With r2SCAN+rVV10, we obtain for LiBrO4·3H2O [P6_3mc, #186] a C_V at 50 K of 40 J/(mol K), a C_V at 100 K of 96 J/(mol K), a C_V at 200 K of 174 J/(mol K), a C_V at 298 K of 220 J/(mol K), a C_V at 600 K of 280 J/(mol K) and a C_V at 1000 K of 312 J/(mol K).

With r2SCAN+U, we obtain for La3Fe2O10 [C2/m, #12] a C_V at 50 K of 57 J/(mol K), a C_V at 100 K of 130 J/(mol K), a C_V at 200 K of 243 J/(mol K), a C_V at 298 K of 300 J/(mol K), a C_V at 600 K of 352 J/(mol K) and a C_V at 1000 K of 366 J/(mol K).

With DFT-r2SCAN, we obtain for TiPtGa [P6_3/mmc, #194] a C_V at 50 K of 23.7 J/(mol K), a C_V at 100 K of 49.2 J/(mol K), a C_V at 200 K of 66.3 J/(mol K), a C_V at 298 K of 70.8 J/(mol K), a C_V at 600 K of 73.8 J/(mol K) and a C_V at 1000 K of 74.4 J/(mol K).

With r2SCAN+rVV10, we obtain for AgAlGeSe4 [I-4, #82] a C_V at 50 K of 63.7 J/(mol K), a C_V at 100 K of 111.3 J/(mol K), a C_V at 200 K of 149.8 J/(mol K), a C_V at 298 K of 162.4 J/(mol K), a C_V at 600 K of 171.5 J/(mol K) and a C_V at 1000 K of 173.6 J/(mol K).

Measurements on BaO2 (I4/mmm) find a heat capacity of 67.3 J/(mol K) (298.15 K). Calculations on BaO2 [C2/c, #15] with DFT-r2SCAN yield a C_V at 50 K of 19.8 J/(mol K), a C_V at 100 K of 42.0 J/(mol K), a C_V at 200 K of 58.5 J/(mol K), a C_V at 298 K of 64.2 J/(mol K), a C_V at 600 K of 71.1 J/(mol K) and a C_V at 1000 K of 73.2 J/(mol K).

With r2SCAN+rVV10, we obtain for BAsO3 [P2_1/c, #14] a C_V at 50 K of 14.5 J/(mol K), a C_V at 100 K of 33.5 J/(mol K), a C_V at 200 K of 60.5 J/(mol K), a C_V at 298 K of 78.0 J/(mol K), a C_V at 600 K of 105.0 J/(mol K) and a C_V at 1000 K of 116.5 J/(mol K).

Experimentally, ReCl3 (R-3m) has a heat capacity of 92.4 J/(mol K) (298 K). With r2SCAN+rVV10, we obtain for ReCl3 [R-3m, #166] a C_V at 50 K of 22.8 J/(mol K), a C_V at 100 K of 52.4 J/(mol K), a C_V at 200 K of 81.2 J/(mol K), a C_V at 298 K of 90.4 J/(mol K), a C_V at 600 K of 97.2 J/(mol K) and a C_V at 1000 K of 98.8 J/(mol K).

With r2SCAN+rVV10, we obtain for Ca3Bi2 [P-3m1, #164] a C_V at 50 K of 59.0 J/(mol K), a C_V at 100 K of 96.5 J/(mol K), a C_V at 200 K of 116.5 J/(mol K), a C_V at 298 K of 121.0 J/(mol K), a C_V at 600 K of 123.5 J/(mol K) and a C_V at 1000 K of 124.5 J/(mol K).

Calculations on Cu3Si [I4/mmm] with DFT-r2SCAN yield a C_V at 50 K of 21.2 J/(mol K), a C_V at 100 K of 57.2 J/(mol K), a C_V at 200 K of 85.2 J/(mol K), a C_V at 298 K of 92.8 J/(mol K), a C_V at 600 K of 98.0 J/(mol K) and a C_V at 1000 K of 99.2 J/(mol K).

Calculations on Mn3GaVSe8 [R3m, #160] with DFT-r2SCAN yield a C_V at 50 K of 112 J/(mol K), a C_V at 100 K of 221 J/(mol K), a C_V at 200 K of 290 J/(mol K), a C_V at 298 K of 308 J/(mol K), a C_V at 600 K of 320 J/(mol K) and a C_V at 1000 K of 322 J/(mol K).

With r2SCAN+U, we obtain for BaNi(SO4)2 [C2/m, #12] a C_V at 50 K of 44 J/(mol K), a C_V at 100 K of 97 J/(mol K), a C_V at 200 K of 158 J/(mol K), a C_V at 298 K of 198 J/(mol K), a C_V at 600 K of 258 J/(mol K) and a C_V at 1000 K of 282 J/(mol K).

Measurements on RbF (Fm-3m) find a heat capacity of 50.51 J/(mol K) (298.15 K). Calculations on rock-salt RbF with DFT-r2SCAN yield a C_V at 50 K of 20.6 J/(mol K), a C_V at 100 K of 36.8 J/(mol K), a C_V at 200 K of 45.8 J/(mol K), a C_V at 298 K of 48.0 J/(mol K), a C_V at 600 K of 49.4 J/(mol K) and a C_V at 1000 K of 49.8 J/(mol K).

With r2SCAN+rVV10, we obtain for BaSe2S [P-42_1m, #113] a C_V at 50 K of 45.2 J/(mol K), a C_V at 100 K of 72.4 J/(mol K), a C_V at 200 K of 89.2 J/(mol K), a C_V at 298 K of 94.4 J/(mol K), a C_V at 600 K of 98.4 J/(mol K) and a C_V at 1000 K of 99.2 J/(mol K).

Calculations on Ac2(CN2)S2 [C2/m] with DFT-r2SCAN yield a C_V at 50 K of 39.9 J/(mol K), a C_V at 100 K of 85.4 J/(mol K), a C_V at 200 K of 125.3 J/(mol K), a C_V at 298 K of 140.0 J/(mol K), a C_V at 600 K of 158.2 J/(mol K) and a C_V at 1000 K of 166.6 J/(mol K).

Calculations on BaCuScS3 [Cmcm] with DFT-r2SCAN yield a C_V at 50 K of 39.0 J/(mol K), a C_V at 100 K of 86.4 J/(mol K), a C_V at 200 K of 126.6 J/(mol K), a C_V at 298 K of 138.6 J/(mol K), a C_V at 600 K of 147.0 J/(mol K) and a C_V at 1000 K of 148.8 J/(mol K).

Calculations on Mg2HfO4 [Fd-3m, #227] with DFT-r2SCAN yield a C_V at 50 K of 14.0 J/(mol K), a C_V at 100 K of 44.1 J/(mol K), a C_V at 200 K of 100.8 J/(mol K), a C_V at 298 K of 130.9 J/(mol K), a C_V at 600 K of 161.0 J/(mol K) and a C_V at 1000 K of 169.4 J/(mol K).

Calculations on Mg2MnTaO6 [P1, #1] with r2SCAN+U yield a C_V at 50 K of 17 J/(mol K), a C_V at 100 K of 61 J/(mol K), a C_V at 200 K of 142 J/(mol K), a C_V at 298 K of 186 J/(mol K), a C_V at 600 K of 230 J/(mol K) and a C_V at 1000 K of 242 J/(mol K).

With DFT-r2SCAN, we obtain for Ti2Ru3As2 [R3m] a C_V at 50 K of 27.3 J/(mol K), a C_V at 100 K of 91.7 J/(mol K), a C_V at 200 K of 145.6 J/(mol K), a C_V at 298 K of 160.3 J/(mol K), a C_V at 600 K of 170.8 J/(mol K) and a C_V at 1000 K of 173.6 J/(mol K).

Calculations on SrSF [Cmce, #64] with DFT-r2SCAN yield a C_V at 50 K of 16.8 J/(mol K), a C_V at 100 K of 42.3 J/(mol K), a C_V at 200 K of 62.4 J/(mol K), a C_V at 298 K of 68.7 J/(mol K), a C_V at 600 K of 73.2 J/(mol K) and a C_V at 1000 K of 74.1 J/(mol K).

With DFT-r2SCAN, we obtain for Er2ZnS4 [Pnma, #62] a C_V at 50 K of 48.3 J/(mol K), a C_V at 100 K of 100.1 J/(mol K), a C_V at 200 K of 147.0 J/(mol K), a C_V at 298 K of 161.0 J/(mol K), a C_V at 600 K of 170.8 J/(mol K) and a C_V at 1000 K of 173.6 J/(mol K).

Calculations on β-AuSe with r2SCAN+rVV10 yield a C_V at 50 K of 22.2 J/(mol K), a C_V at 100 K of 36.0 J/(mol K), a C_V at 200 K of 45.4 J/(mol K), a C_V at 298 K of 47.8 J/(mol K), a C_V at 600 K of 49.4 J/(mol K) and a C_V at 1000 K of 49.6 J/(mol K).

With DFT-r2SCAN, we obtain for CdRhF6 [R-3] a C_V at 50 K of 42.4 J/(mol K), a C_V at 100 K of 88.8 J/(mol K), a C_V at 200 K of 144.0 J/(mol K), a C_V at 298 K of 168.0 J/(mol K), a C_V at 600 K of 190.4 J/(mol K) and a C_V at 1000 K of 196.0 J/(mol K).

With DFT-r2SCAN, we obtain for palmierite (K2Pb(SO4)2) a C_V at 50 K of 73 J/(mol K), a C_V at 100 K of 135 J/(mol K), a C_V at 200 K of 191 J/(mol K), a C_V at 298 K of 228 J/(mol K), a C_V at 600 K of 285 J/(mol K) and a C_V at 1000 K of 308 J/(mol K).

Calculations on Hg3ZrSe2Cl6 [P2_1/c, #14] with r2SCAN+rVV10 yield a C_V at 50 K of 132 J/(mol K), a C_V at 100 K of 214 J/(mol K), a C_V at 200 K of 270 J/(mol K), a C_V at 298 K of 284 J/(mol K), a C_V at 600 K of 295 J/(mol K) and a C_V at 1000 K of 298 J/(mol K).

Calculations on Sc2CrVO6 [R3, #146] with r2SCAN+U yield a C_V at 50 K of 11 J/(mol K), a C_V at 100 K of 54 J/(mol K), a C_V at 200 K of 140 J/(mol K), a C_V at 298 K of 186 J/(mol K), a C_V at 600 K of 231 J/(mol K) and a C_V at 1000 K of 242 J/(mol K).

Calculations on SrSiN2 [P2_1/c, #14] with DFT-r2SCAN yield a C_V at 50 K of 13.2 J/(mol K), a C_V at 100 K of 30.0 J/(mol K), a C_V at 200 K of 53.2 J/(mol K), a C_V at 298 K of 68.0 J/(mol K), a C_V at 600 K of 88.4 J/(mol K) and a C_V at 1000 K of 95.2 J/(mol K).

Calculations on Ba7Nb(BO3)6 [R-3, #148] with DFT-r2SCAN yield a C_V at 50 K of 147 J/(mol K), a C_V at 100 K of 307 J/(mol K), a C_V at 200 K of 467 J/(mol K), a C_V at 298 K of 560 J/(mol K), a C_V at 600 K of 698 J/(mol K) and a C_V at 1000 K of 755 J/(mol K).

In experiments on NiSO4 (Cmcm), the heat capacity is 97.68 J/(mol K) (298.15 K, evaluated compilation). Calculations on NiSO4 [P2_1/m, #11] with r2SCAN+U+rVV10 yield a C_V at 50 K of 14.4 J/(mol K), a C_V at 100 K of 39.6 J/(mol K), a C_V at 200 K of 75.0 J/(mol K), a C_V at 298 K of 96.6 J/(mol K), a C_V at 600 K of 128.4 J/(mol K) and a C_V at 1000 K of 141.0 J/(mol K).

Calculations on Ba3In2O6 [I4/mmm] with DFT-r2SCAN yield a C_V at 50 K of 72 J/(mol K), a C_V at 100 K of 144 J/(mol K), a C_V at 200 K of 212 J/(mol K), a C_V at 298 K of 240 J/(mol K), a C_V at 600 K of 264 J/(mol K) and a C_V at 1000 K of 271 J/(mol K).

Calculations on Ca2Pd2Al [C2/c, #15] with DFT-r2SCAN yield a C_V at 50 K of 40.0 J/(mol K), a C_V at 100 K of 84.0 J/(mol K), a C_V at 200 K of 111.0 J/(mol K), a C_V at 298 K of 118.0 J/(mol K), a C_V at 600 K of 123.0 J/(mol K) and a C_V at 1000 K of 124.0 J/(mol K).

Calculations on Ba3Ga3TaSi2O14 [P321, #150] with DFT-r2SCAN yield a C_V at 50 K of 87 J/(mol K), a C_V at 100 K of 200 J/(mol K), a C_V at 200 K of 340 J/(mol K), a C_V at 298 K of 423 J/(mol K), a C_V at 600 K of 520 J/(mol K) and a C_V at 1000 K of 552 J/(mol K).

With r2SCAN+U, we obtain for KFe(HPO3)2 [P6_3mc, #186] a C_V at 50 K of 38 J/(mol K), a C_V at 100 K of 89 J/(mol K), a C_V at 200 K of 148 J/(mol K), a C_V at 298 K of 182 J/(mol K), a C_V at 600 K of 242 J/(mol K) and a C_V at 1000 K of 271 J/(mol K).